With r2SCAN+rVV10 shifted to the HSE06 gap, we obtain for Cs2Sc2PaTe6 (C2/m) a refractive index at long wavelengths of 2.39, an electronic permittivity of 5.71, a refractive index at 589 nm of 2.64, a birefringence at long wavelengths of 0.211, a birefringence at 589 nm of 0.402 and an onset of direct absorption at 1 per μm of 2.07 eV.

With PET-MAD-S 1.6 (machine-learned potential), we obtain for CaY2SbN (P4/mmm) a shear modulus (Hill average) of 40.01 GPa, a Young's modulus (Hill average) of 101.4 GPa, an elastic constant C11 of 152.1 GPa, an elastic constant C12 of 55.57 GPa, an elastic constant C13 of 38.17 GPa and an elastic constant C33 of 102.8 GPa.

With HSE06 + SOC, we obtain for ordered Mg0.25Cd0.75O (Cmmm) a undoped Seebeck coefficient (900 K) of -377 μV/K.

Calculations on Sn3Te2Se (Pnma) with r2SCAN+rVV10 yield a formation energy of -0.3 eV per atom.

With r2SCAN + SOC, we obtain for holes in KNaO (P4/nmm) a Seebeck coefficient at 300 K (doping 1e+18 per cm³) of 732 μV/K, a Seebeck coefficient at 300 K (doping 1e+19 per cm³) of 534 μV/K, a Seebeck coefficient at 300 K (doping 1e+20 per cm³) of 339 μV/K and a Seebeck coefficient at 300 K (doping 1e+21 per cm³) of 165 μV/K.

Calculations on UIrB3 (P63/mmc) with r²SCAN yield a plasma frequency of 3.02 eV, a rms Fermi velocity of 2.70 ×10⁵ m/s, a resistivity times mean free path of 17.6 ×10⁻¹⁶ Ω m², a lowest plasma frequency of 2.85 eV, a highest plasma frequency of 3.11 eV and a resistivity times mean free path along best axis of 17.0 ×10⁻¹⁶ Ω m².

With MACE-MPA-0 (machine-learned potential), we obtain for ordered InSe0.5S0.5 (R3m) a shear modulus (Hill average) of 12.77 GPa, a Young's modulus (Hill average) of 33.26 GPa, an elastic constant C11 of 68.86 GPa, an elastic constant C12 of 35.27 GPa, an elastic constant C13 of 20.50 GPa and an elastic constant C33 of 21.39 GPa.

Calculations on V4Mo3Pd (P4/mmm) with r²SCAN yield a resistivity times mean free path along worst axis of 14.9 ×10⁻¹⁶ Ω m².

With r²SCAN, we obtain for Sr3Ta2O8 (R-3m) (remark: doubtful) a hole mass (harmonic mean over directions) of 2.247 m_e.

Calculations on Y6Rh2Bi (Immm) with r²SCAN yield a magnetic moment of 0.1 μB per atom.

Calculations on NbPd2Au2 (C2/m) with r²SCAN yield a reflectance (450 nm) of 59 %, a reflectance (550 nm) of 54 %, a reflectance (633 nm) of 56 % and a reflectance (650 nm) of 57 %.

Calculations on TlInAl2Br8 (R-3) with HSE06 yield a theoretical band gap of 4.3 eV.

Calculations on Fe2CoPt (P4/mmm) with r²SCAN yield a largest spin moment within a sphere of 3.19 μB.

Calculations on a slab model of the (001) surface of SrPtIn (~14 Å thick, indexed on the ordered crystal's axes, outermost Pt replaced by Au) with HISS yield a theoretical band gap of 0.0 eV.

Calculations on Ba8CuN2 (C2/m) with r2SCAN+rVV10 yield a formation energy of -0.3 eV per atom.

Calculations on rhombohedral double perovskite Sr2CrOsO6 with r2SCAN+U yield a magnetic moment of 0.0 μB per atom. In experiments on Sr2CrOsO6 (R-3), the saturation moment per atom is 0.022 μB (polycrystal, 4.5 K, vibrating-sample magnetometry up to 35 T).